TiWTa₂ (Fm-3m) (on the lattice of Ta2WCu) was studied in DFT-LDA, where its lowest Γ-point phonon frequency excluding acoustic modes (imaginary reported as negative) equals 141.8 1/cm.
AuAgS₂ (C2/m) (at 300 K) was studied in r²SCAN+rVV10, where its κ_L along a equals 1.3 W/mK, its κ_L,b equals 6.7 W/mK and its κ_L,c equals 3.6 W/mK.
Within r²SCAN+rVV10, Ga₂MgTe₄ (P-42m) (at 600 K) is found to have a percentage ratio of third-order to harmonic forces under classical thermal sampling of 28, a four-phonon share of heat-carrying phonon scattering in per cent of 19 and a 100 × κ_C/(κ_P + κ_C) of 3.
LaInSn6 (P4/mmm) was studied in r2SCAN meta-GGA, where its bare conduction-electron plasma energy E_p equals 5.23 eV, its lowest unscreened intraband plasma energy over electric-field directions equals 5.02 eV, its first (lowest) plasmon energy equals 12.99 eV, its −ε_1/ε_2 at 633 nm equals 0.80, its solar absorptivity of the opaque material equals 23 % and its light transmittance τ_v of a 10 nm layer equals 13 %.
Ag4SeS (P4mm) was studied in r²SCAN + spin-orbit coupling, where its r2SCAN band gap with spin-orbit coupling equals 0.75 eV.
Within r2SCAN meta-GGA, Na2BaMg(PO4)2 (P-3) (at 300 K) is found to have a percentage ratio of third-order to harmonic forces under classical thermal sampling of 14, a four-phonon share of heat-carrying phonon scattering in per cent of 22 and a 100 × κ_C/(κ_P + κ_C) of 21.
Within r2SCAN meta-GGA, Rh₄TiMg₂Ge (P4/mmm) is found to have a mean atoms-in-molecules (AIM) charge on Mg of 1.60 e, a mean atoms-in-molecules (AIM) charge on Ti of 1.52 e, a mean atoms-in-molecules (AIM) charge on Rh of -1.22 e and a mean atoms-in-molecules (AIM) charge on Ge of 0.18 e.
PbV2O6 (Pnma) was studied in r2SCAN meta-GGA, where its closest V–O contact distance equals 1.60 Å and its closest Pb–O contact distance equals 2.58 Å.
Ba2ZnAgPb2 (C2/m) was studied in DFT (PBEsol), where its mean bond length at the Zn site for 3-fold coordination equals 2.722 Å and its mean bond length at the Ag site for 3-fold coordination equals 2.815 Å.
Within r2SCAN meta-GGA, double perovskite BiLaSr₂O₆ is found to have an energy above the convex hull of 0.0 meV per atom, an atomization energy per atom of 5.28 eV atom⁻¹, a mass per unit volume of 6.47 g/cm³ and a ΔH_f (incl. SOC) of -2.548 eV atom⁻¹.
Cs3Ba2NpS6 (C2/m) was studied in r²SCAN+rVV10 shifted to the HSE06 gap, where its refractive index along the b axis at 589 nm equals 2.35.
GaLiSe₂ (Pna2₁) (at 600 K) was studied in r2SCAN meta-GGA, where its κ_L along a equals 3.3 W/mK, its κ_L,b equals 3.1 W/mK and its κ_L,c equals 3.7 W/mK.
Within r2SCAN meta-GGA, PtCo₂Ti₂ (P4/mbm) (remark: metallic, and in good metals electrons carry most of the heat) is found to have a B/G of 2.31, a v_l of 5.44 km/s, a sound velocity v_T (shear mode) of 2.85 km/s, a Debye-averaged speed of sound of 3.19 km/s, a θ_D of 399 K and a lower limit of lattice thermal conductivity of 1.1 W/mK.
BaCaPuO6 (P-31c) was studied in HSE06 hybrid DFT, where its calculated energy gap equals 2.5 eV.
RhTa (Pmma) was studied in SOGGA, where its density of states within about 0.4 eV of the Fermi energy equals 0.798 states/eV per atom.
The (130) surface of Ca5P3 (C2/m) was studied in r²SCAN+rVV10, where its work function equals 2.8 eV.
Ta9Os8AuSn3Sb6 (P31m) (temperature: 300) was studied in r2SCAN meta-GGA, where its c-axis phonon thermal conductivity κ_ph at T = 300 K (Boltzmann transport equation, r²SCAN meta-GGA) equals 13.69 W/mK.
Within DD-RSH-CAM, cadmoselite (CdSe) is found to have a calculated energy gap of 1.7 eV. As measured, it has a band gap of 1.74 eV (hexagonal).
Within r²SCAN shifted to the HSE06 gap, BeKRbH₄ (Cmcm) is found to have an a-axis refractive index at 589 nm of 1.62, a refractive index along the b axis at 589 nm of 1.62 and a real part of the refractive index for E ∥ c at 589 nm of 1.63.
W at the Nb position in NbLaBa₂O₆ (C2/m) was studied in HSE06 hybrid DFT (remark: further charges may be stable), where its (1+/0) level relative to the valence band maximum equals 3.75 eV, its (1+/0) level's depth below the conduction band minimum equals 0.83 eV, its (0/1-) level relative to the valence band maximum equals 4.33 eV and its (0/1-) level's depth below the conduction band minimum equals 0.25 eV.
Within r²SCAN+rVV10 shifted to the HSE06 gap, GaRb₄Cl₅ (I4) is found to have a long-wavelength refractive index of 1.67, an ε_∞ of 2.78, a refractive index n (λ = 589 nm) of 1.70, a Δn(λ → ∞) of 0.009, a refractive-index anisotropy at 589 nm of 0.011 and an Abbe number of 27.
Within r2SCAN meta-GGA, Al₈Cu₆Mg (R-3) is found to have a reflectance at a wavelength of 450 nm of 60 %, a reflectance at a wavelength of 550 nm of 58 %, a reflectance at a wavelength of 633 nm of 56 % and a reflectance at a wavelength of 650 nm of 55 %.
Ga₃FeZr₂ (P6₃/mmc) was studied in r2SCAN meta-GGA, where its volume per atom equals 16 Å³ per atom.
Within SCAN+rVV10, CdPbBaO₂Cl₂ (Cm) is found to have a heat of formation of -2.0 eV atom⁻¹.
Within r2SCAN meta-GGA, SnPd₄CaP₂ (P4/mmm) is found to have a bare conduction-electron plasma energy E_p of 4.78 eV, a lowest unscreened intraband plasma energy over electric-field directions of 3.96 eV, a first (lowest) plasmon energy of 13.26 eV, a −ε_1/ε_2 at 633 nm of 0.55, a solar absorptivity of the opaque material of 43 % and a light transmittance τ_v of a 10 nm layer of 44 %.
Within r2SCAN meta-GGA, MnMg₃S₄ (P2/c) (at 300 K) is found to have a grain-interior phonon thermal conductivity parallel to a at 100 nm grain size of 3.3 W/mK, a b-axis lattice thermal conductivity of a single 100 nm grain of 3.4 W/mK and a c-axis lattice thermal conductivity of a single 100 nm grain of 3.6 W/mK.
TlBiS2 (R-3m) was studied in HSE06 hybrid DFT, where its calculated energy gap equals 0.8 eV. In experiments on it, the band gap is 0.4 eV.
Within r²SCAN+rVV10, InLa₅Se₄ (I4/m) is found to have a magnetic moment of 0.0 μ_B/atom.
Within r2SCAN meta-GGA, ZnRh₆V₅ (Immm) is found to have a heat of formation of -0.4 eV atom⁻¹.
Within SCAN+rVV10, SO₂ (P2₁2₁2₁) (at 8 GPa) is found to have a volume per atom of 12 Å³ per atom. Experimentally, SO2 (Aea2) at ambient pressure has a volume of 18.45 Å³/atom (143 K, diffraction).
MoFe₂O₄ (C2/m) was studied in r²SCAN+U, where its root-mean-square displacement of oxygen atoms along a at 298 K equals 0.078 Å, its O rms displacement from equilibrium along b, ⟨u_b²⟩^(1/2), at 298 K equals 0.078 Å and its rms thermal displacement of O atoms parallel to c at 298 K equals 0.076 Å.
ordered Ba₀.₇₅Ca₀.₂₅O (Amm2) was studied in r2SCAN meta-GGA, where its a-axis hole effective mass equals 0.39 mₑ, its hole effective mass along [010] equals 5.0 mₑ and its effective mass of holes in the c direction equals 5.1 mₑ.